First-principles data

HSE run on LiInS in P4/nmm finished: calculated Eg (direct) = 1.62 eV
r2SCAN+U+rVV10 run on Mn₃VCl₈ in R-3m finished: calculated Eg (direct) = 3.10 eV
HSE run on pyrite-type ZnO₂ finished: calculated Eg (direct) = 4.64 eV, ρ = 5.55 g/cm^3, energy relative to the most stable decomposition products = 255 meV/atom; vs experiment: density 5.5 g/cm³ (298 K)
HSE run on LaHTe in P-6m2 finished: calculated Eg (direct) = 2.90 eV
HSE run on HoIBr₂ in C2/m (remark: 4f levels left out) finished: calculated Eg (direct) = 4.45 eV, calculated Eg (with SOC) = 3.95 eV, calculated minimum direct band gap with spin-orbit coupling = 4.33 eV
HSE run on C₁₃H₈Cu₂N₂O₅ in C2/c finished: calculated Eg (direct) = 3.74 eV, calculated Eg (with SOC) = 3.71 eV
r2SCAN+U run on FeO(SO₄) in C2/c finished: calculated Eg (direct) = 0.83 eV
HSE run on K₃NaCr₂Br₉ in P-3m1 finished: calculated Eg (direct) = 0.43 eV
HSE run on CaTi₄(AsO₄)₆ in R-3 finished: calculated Eg (direct) = 4.87 eV, calculated Eg (with SOC) = 4.86 eV
HSEsol run on LiLa2NbO6 in P21/c finished: calculated Eg (direct) = 5.20 eV, calculated Eg (with SOC) = 5.14 eV, ρ = 6.28 g/cm^3, energy relative to the most stable decomposition products = 2 meV/atom
HSE run on orthorhombic Y₂TiO₅ finished: calculated Eg (direct) = 5.33 eV
HSE run on Ca₂TiTaO₆ in P2₁/m finished: calculated Eg (direct) = 1.77 eV, calculated Eg (with SOC) = 1.66 eV
HSE run on Ba₃SrMg₂Si₄O₁₄ in Cm finished: calculated Eg (direct) = 6.41 eV
HSE run on Ge₄S₅ in Cmcm finished: calculated Eg (direct) = 1.84 eV, calculated Eg (with SOC) = 1.80 eV
HSE run on LiGeSbO₅ in Cc finished: calculated Eg (direct) = 4.32 eV, calculated Eg (with SOC) = 4.33 eV
HSE run on KOF in I4mm finished: calculated Eg (direct) = 5.23 eV
HSE run on YbPo in Fm-3m finished: calculated Eg (direct) = 1.70 eV, calculated Eg (with SOC) = 0.45 eV, calculated minimum direct band gap with spin-orbit coupling = 1.03 eV
r2SCAN+rVV10 run on Tl₃As₂Br₉ in Cm finished: calculated Eg (direct) = 2.09 eV, calculated Eg (with SOC) = 2.00 eV
r2SCAN+rVV10 run on InAt₂ in Pnna finished: calculated Eg (direct) = 1.28 eV, calculated Eg (with SOC) = 1.02 eV, calculated minimum direct band gap with spin-orbit coupling = 1.02 eV
HSE run on Ti₄V₂O₉ in Cc finished: calculated Eg (direct) = 1.62 eV
HSE run on Sr₃CaRhO₆ in R-3c finished: calculated Eg (direct) = 1.51 eV
HSE run on NaC6O2Br4 in P21/c finished: calculated Eg (direct) = 1.33 eV
r2SCAN+rVV10 run on Sb₂TeCl in R-3m finished: calculated Eg (direct) = 0.06 eV, calculated Eg (with SOC) = 0.00 eV
HSE run on Ba₂ScInSe₅ in Cmc2₁ finished: calculated Eg (direct) = 2.19 eV, calculated Eg (with SOC) = 2.06 eV, calculated minimum direct band gap with spin-orbit coupling = 2.06 eV
r²SCAN run on Ba₄VN₄ in P-1 finished: calculated Eg (direct) = 0.27 eV
r²SCAN run on RaAu2(SO4)4 in C2/m finished: calculated Eg (direct) = 2.30 eV, calculated Eg (with SOC) = 2.34 eV
r2SCANh run on Al₆Ge₅ in R-3c finished: calculated Eg (direct) = 1.31 eV, ρ = 3.96 g/cm^3, energy relative to the most stable decomposition products = 41 meV/atom
HSE run on β-AgVO3 in Cm finished: calculated Eg (direct) = 2.87 eV, calculated Eg (with SOC) = 2.83 eV
HSE run on Pb₂Tm₆MnS₁₄ in P3 (remark: 4f levels left out) finished: calculated Eg (direct) = 1.24 eV
HSE run on SrAs₂O₄ in P2₁/c finished: calculated Eg (direct) = 3.76 eV, ρ = 4.35 g/cm^3, energy relative to the most stable decomposition products = 156 meV/atom
HSE run on delafossite AgScO₂ finished: calculated Eg (direct) = 4.16 eV, calculated Eg (with SOC) = 3.53 eV, ρ = 5.54 g/cm^3, energy relative to the most stable decomposition products = -28 meV/atom; vs experiment: optical gap 3.8 eV (powder, diffuse reflectance)
HSE run on NaCuSe₂ in Pnnm finished: calculated Eg (direct) = 1.48 eV, calculated Eg (with SOC) = 0.83 eV